Calculated properties

## Mg2VPt9 [P4/mmm, #123]
DFT-r2SCAN results
V 3d orbital occupancy per atom: 3.8
centre of gravity of the occupied V 3d states with respect to the Fermi energy: -2.49 eV
Pt 5d orbital occupancy per atom: 9.0
centre of gravity of the occupied Pt 5d states with respect to the Fermi energy: -3.54 eV

## D022 niobium trialuminide, +2.25% shear strain between [100] and [001]
SevenNet-0 (machine-learned potential) results
elastic strain energy: 0.632 meV/atom
shearing stress: 0.567 GPa

## Hf2TiS6 [P-3m1, #164], -1% biaxial strain in the (0001) plane
HSE06+D3 results
calculated band-gap energy: 1.19 eV

## ordered W0.8Mo0.2 [I4/m, #87]
DFT-r2SCAN results
free-carrier plasma frequency: 7.17 eV
Fermi velocity vF (rms): 8.78 ×10⁵ m/s
resistivity–mean free path product (ρλ): 8.85 ×10⁻¹⁶ Ω m²
smallest principal plasma frequency: 7.17 eV
maximum Drude plasma frequency: 7.18 eV
ρλ product along the best axis: 8.82 ×10⁻¹⁶ Ω m²

## Nb3Fe8Zn [R3m, #160]
DFT-r2SCAN results
normalized volume derivative of the magnetic moment, (V/M)(dM/dV): 1.41
K: 158 GPa

## HfIrGe [P-62m]
DFT-r2SCAN results
V/N: 16.4 Å3/atom

## queitite (Pb4Zn2Si3O11(SO4))
DFT-r2SCAN results
stiffness matrix element C11: 101 GPa
stiffness matrix element C12: 28.1 GPa
stiffness matrix element C13: 39.1 GPa
stiffness matrix element C22: 79.2 GPa
stiffness matrix element C23: 38.3 GPa
stiffness matrix element C33: 104 GPa

## Y8GeSb5 [I-4, #82]
r2SCAN+rVV10 results
local magnetic moment on Ge: -0.07 μB

## Ba6SrIn2 [C2/m]
DFT-r2SCAN results
stiffness matrix element C11: 23.0 GPa
stiffness matrix element C12: 8.3 GPa
stiffness matrix element C13: 4.7 GPa
stiffness matrix element C22: 22.4 GPa
stiffness matrix element C23: 6.9 GPa
stiffness matrix element C33: 23.3 GPa

## BiMg2VO6 [Pnma, #62]
r2SCAN+rVV10 results
B0: 92 GPa

## La3NiPt2In3 [P-62m, #189]
DFT-r2SCAN results
first-neighbor distance r(Ni–In): 2.73 Å
first-neighbor distance r(Pt–In): 3.04 Å
first-neighbor distance r(La–Pt): 3.09 Å

## CoGa2Se4 [I-4], at 600 K
DFT-r2SCAN results
phonon thermal conductivity (κph): 4.6 W m⁻¹ K⁻¹
phonon thermal conductivity of the isotopically pure crystal: 4.6 W m⁻¹ K⁻¹
lattice thermal conductivity at a grain size of 100 nm: 2.9 W m⁻¹ K⁻¹
lattice contribution to the thermal diffusivity: 2.7 mm²/s
volumetric heat capacity at constant volume: 1.71 MJ/(m³ K)
heat-capacity-weighted anharmonic phonon linewidth as a percentage of frequency: 1.5

## Sr2CrO4 [Pna21, #33]
r2SCAN+U results
formation enthalpy: -2.79 eV per atom

## 2H-aluminum nitride, pair made of an O atom occupying a N lattice site and a Ga atom occupying an Al lattice site
DFT-r2SCAN results
metastable ε(+/0) − Ev: 4.09 eV
metastable ε(0/−) − Ev: 3.87 eV

## rock-salt lead telluride
r2SCAN+rVV10 and r2SCAN results
Fröhlich polaron constant α of conduction electrons: 0.473
polaron binding energy E_pol (electron): 7.0 meV
electron polaron effective mass: 0.16 m₀
hole–LO-phonon Fröhlich coupling αh: 0.434
h⁺ polaron binding energy: 6.4 meV
hole-polaron mass m_pol: 0.13 m₀

## TaFeRuZn [F-43m, #216]
DFT-r2SCAN results
average partial charge on tantalum by Bader partitioning: 1.10 e
average partial charge on iron by Bader partitioning: -0.15 e
average partial charge on ruthenium by Bader partitioning: -1.06 e
average partial charge on zinc by Bader partitioning: 0.10 e

## La2ScPt7P3 [I-4m2, #119]
DFT-HSE06 results
calculated band-gap energy: 0.00 eV

## LaZnSn [P63/mmc, #194], free carriers (electrons)
HSE06 + SOC results
(S²σ/τ)_max at T = 600 K: 7.1 ×10¹⁰ W/(m K² s)
(S²σ/τ)_max at T = 900 K: 12 ×10¹⁰ W/(m K² s)

## La3Ru2Ge3 [C2/m, #12]
DFT-r2SCAN results
V/N: 23.6 Å3/atom

## Mg3Ag2Au2 [C2/m]
DFT-r2SCAN results
interband imaginary permittivity ε″ at 3 eV: 4.3
interband imaginary permittivity ε″ at 5 eV: 3.2

## Ba2LaTaO6 [R-3, #148], +0.75% uniaxial strain along [1-100]
DFT-r2SCAN results
V/N: 16.2 Å3/atom

## Ti2SSe3 [P2/m]
r2SCAN+rVV10 results
remark: doubtful: it includes the strain energy of another functional's geometry
energy relative to the Pmm2 ordering: -5.969 meV/atom

## CaIrGe [P4/nmm, #129]
DFT-r2SCAN results
abs. cross section per particle volume (small sphere in water, 400–700 nm): 19 μm²/μm³
abs. cross section per particle volume (small sphere in water, 700–1350 nm): 4.7 μm²/μm³

## Ir2MoAl [P4/mmm, #123]
DFT-r2SCAN results
abs. cross section per particle volume (small sphere in water, 400–700 nm): 9.3 μm²/μm³
abs. cross section per particle volume (small sphere in water, 700–1350 nm): 4.5 μm²/μm³

## A15 trimolybdenum silicide [Pm-3n, #223]
DFT-r2SCAN results
remark: metallic, and in good metals electrons carry most of the heat
electronic thermal conductivity from the Wiedemann–Franz law at 300 K: 56 W m⁻¹ K⁻¹
K/G: 1.90
vl: 7.09 km s⁻¹
shear wave velocity: 3.94 km s⁻¹
average elastic wave velocity vm: 4.39 km s⁻¹
Debye temperature θD: 535 K
lower limit of lattice thermal conductivity: 1.4 W m⁻¹ K⁻¹
expt.: Debye temperature 450 K

## LuTiO3 [Cc, #9]
DFT-r2SCAN results
remark: the magnetic order is undecided
maximum local magnetic moment: 0.22 μB
spontaneous magnetization: 0.06 T
energy by which FM order is favored over the best competing order: 0.0 meV per magnetic atom

## Ba2Cu(BO3)2(100) surface [C2/m, #12], terminated by Ba over O
DFT-r2SCAN results
mean in-plane tensile surface stress: 1.1 N/m

## Hg5Tl2Te [Cm, #8]
DFT-r2SCAN results
Fermi-level DOS projected onto Hg 5d orbitals (per eV per Hg atom): 0.001
Fermi-level DOS projected onto Tl 6s orbitals (per eV per Tl atom): 0.013
Fermi-level DOS projected onto Tl 6p orbitals (per eV per Tl atom): 0.096
Fermi-level DOS projected onto Te 5s orbitals (per eV per Te atom): 0.006
Fermi-level DOS projected onto Te 5p orbitals (per eV per Te atom): 0.032

## Nb2PS10 [P21212, #18]
r2SCAN+rVV10 results
V/N: 24.9 Å3/atom
expt.: volume 24.67 Å³/atom (293 K, diffraction)

## AgHg2AlSe2S2 [Cm]
MS0 results
remark: doubtful
directionally averaged hole effective mass (harmonic mean): 0.254 m₀

## Na2CoAlO4 [P2/c]
DFT-HSE06 results
calculated band-gap energy: 4.58 eV

## CaNi2Zn10 [Fmmm, #69]
DFT-r2SCAN results
magnitude of the Ni quadrupole coupling constant: 9.90 MHz
highest pure quadrupole resonance frequency of nickel: 5.00 MHz